Computed values

Compound; Space group; System; measured; Method; Remark; Result
CaY4S7; Cm; -; -; r²SCAN; -; "square root of the a-axis mean-square displacement of Ca at 298 K 0.088 Å; square root of the b-axis mean-square displacement of Ca at 298 K 0.087 Å; rms thermal displacement of Ca atoms parallel to c at 298 K 0.093 Å; square root of the a-axis mean-square displacement of Y at 298 K 0.095 Å; square root of the b-axis mean-square displacement of Y at 298 K 0.079 Å; rms thermal displacement of Y atoms parallel to c at 298 K 0.105 Å"
Ca2PdAu3Al4; P-4m2; -; -; r²SCAN; metallic, and in good metals electrons carry most of the heat; "Pugh's ratio B/G 3.79; longitudinal sound velocity 4.02 km s⁻¹; shear sound velocity 1.78 km s⁻¹; average sound speed v_avg 2.00 km s⁻¹; Debye temperature θD 221 K; lower limit of lattice thermal conductivity 0.58 W m-1 K-1"
C6H14F4HfN2O2; #15; -; -; r2SCAN+rVV10; -; calculated VBM–CBM gap 5.07 eV
SiO2(100) (P4_32_12) on an antifluorite Na2Te(111) substrate; -; -; -; r2SCAN+rVV10 with HSE06 band edges; -; "hole barrier from SiO2 into Na2Te -3.73 eV; electron barrier from Na2Te into SiO2 1.14 eV"
V4AuAlSi2; #187; -; -; HSE06; -; atomic volume 15.1 Å³/atom
Pt3Ni5; #12; -; -; HSE06; doubtful: the cells may be in different spin or electronic states, so their differences needn't come from the stated change; "density of states N(E) averaged over approximately EF ± 0.4 eV 0.277 states/eV per atom; spin polarization near EF -6.87 %; largest on-site spin moment 1.261 Bohr magnetons"
LaPt4Bi; F-43m; -; -; r²SCAN; -; "reflectance (λ = 450 nm) 53 %; reflectance (λ = 550 nm) 53 %; reflectance (λ = 633 nm) 50 %; reflectance (λ = 650 nm) 49 %"
I41/amd YSi2(001) on Pna21 BiInO3(100); -; -; -; r2SCAN+rVV10 with HSE06 band edges; this method failed a lab check: a barrier's change between two metals on one substrate; Schottky barrier Φp 2.40 eV
Mn2Ga5; #127; under biaxial strain of +3.6% in the (110) plane, other dimensions fixed; unstrained Mn2Ga5 (P4/mbm): ordered moment = 1.777 μB (for Mn, neutron diffraction); PBEsol; -; "density of states N(E) averaged over approximately EF ± 0.4 eV 0.478 states/eV per atom; spin polarization near EF -11.16 %; largest on-site spin moment 2.434 Bohr magnetons; average in-plane normal stress (+ tensile, − compressive) 8.388 GPa"
AgRu(PO4)2; C2/m; -; -; r²SCAN; -; "Pugh's ratio B/G 1.60; longitudinal sound velocity 4.64 km s⁻¹; shear sound velocity 2.71 km s⁻¹; average sound speed v_avg 3.01 km s⁻¹; Debye temperature θD 385 K; lower limit of lattice thermal conductivity 1.0 W m-1 K-1"
FeIr3Ni2; #65; -; -; r²SCAN; -; "density of states N(E) averaged over approximately EF ± 0.2 eV 1.059 states/eV per atom; spin polarization near EF 24.81 %; shear modulus (VRH average) 127.6 GPa; aggregate Young's modulus Y (VRH) 331.0 GPa; largest on-site spin moment 3.166 Bohr magnetons; Voigt-Reuss-Hill Poisson ratio ν_VRH 0.297"
Pd4Pt5Cu; P4/mmm; -; -; r²SCAN; -; "log-log slope of magnetic moment versus volume 12.2; bulk modulus B 219 GPa"
zinc-blende CdS; F-43m; -; band gap = 2.42 eV (sphalerite, 298 K); DD-r2SCANH with spin-orbit coupling; -; calculated VBM–CBM gap 2.62 eV
(001) TiSnS3 surface; #62; S termination above Sn, from the bulk band edges; -; r2SCAN+rVV10; -; surface EA 4.93 eV
(11-20) Nb2Co3Zn2 surface; #166; 10.5 Å thick; -; r²SCAN; -; "density of states N(E) averaged over approximately EF ± 0.2 eV 0.556 states/eV per atom; spin polarization near EF -1.77 %; largest on-site spin moment 1.536 Bohr magnetons"
Be4TeO7; #186; temperature: 300; -; Boltzmann equation in PET-MAD, on a structure that the potential relaxed and DFT didn't; -; "coherence (tunnelling) conductivity normalised to total κL at room temperature (BTE, MLIP force constants) 0.55 %; fraction of the scattering of heat-carrying phonons arising from four-phonon (4ph) processes at room temperature in a Boltzmann transport calculation with a machine learning interatomic potential (MLIP) 2.2 %; MLIP-BTE mean free path Λ50 at 50% thermal conductivity accumulation at room temperature 194.8 nm; κph(300 K) along a from Boltzmann transport with a machine-learned force field 60.76 W m-1 K-1; bb component of the lattice thermal conductivity tensor at room temperature (BTE with MLIP force constants) 60.76 W m-1 K-1; κL along c at room temperature (MLIP-BTE) 48.34 W m-1 K-1"
LiSn2Te3; #164; -; -; r2SCAN+rVV10; -; atomic volume 28.7 Å³/atom
(001) PuSi surface; #62; 8.4 Å thick; -; GAM; -; "density of states N(E) averaged over approximately EF ± 0.2 eV 2.917 states/eV per atom; spin polarization near EF 87.72 %; largest on-site spin moment 5.728 Bohr magnetons"
KNaIrBr6; #149; -; -; r²SCAN; -; magnon bandwidth 106 meV
MgSO3; #148; -; -; r²SCAN; -; "κph,a (300 K, r2SCAN BTE) 4.00 W m-1 K-1; r2SCAN lattice thermal conductivity κL in the b direction at room temperature from the phonon Boltzmann equation 4.00 W m-1 K-1; lattice thermal conductivity κL in the c direction at room temperature from the phonon BTE with the r2SCAN functional 5.16 W m-1 K-1; phonon mean free path at 50% cumulative lattice thermal conductivity at room temperature (BTE, r2SCAN) 30.2 nm; average lattice thermal conductivity κL at room temperature without isotope scattering (Boltzmann transport equation, r2SCAN) 4.40 W m-1 K-1; r2SCAN BTE 4ph share of heat-carrying phonon scattering at room temperature 4.5 %"
MgScCu; #189; lattice parameters set to MgScRh values; -; vdW-DF3-opt1; -; density of states N(E) averaged over approximately EF ± 0.2 eV 0.963 states/eV per atom
Y2MgPtO6; P21/c; -; -; HSE06; -; "ion-clamped dielectric constant 4.43; refractive index n 2.10; birefringence δ 0.048; below-bandgap Fresnel reflectance 0.127; electronic polarisability 14.6 Å³ per formula unit"
SrPdZnGe2; I-4m2; -; -; r²SCAN; -; compression modulus 79 GPa
IrSbP; #14; -1.5% isotropic strain within the (001) plane; -; PBEsol; -; lowest ω_opt(Γ) (< 0 if imaginary) 98.53 cm^-1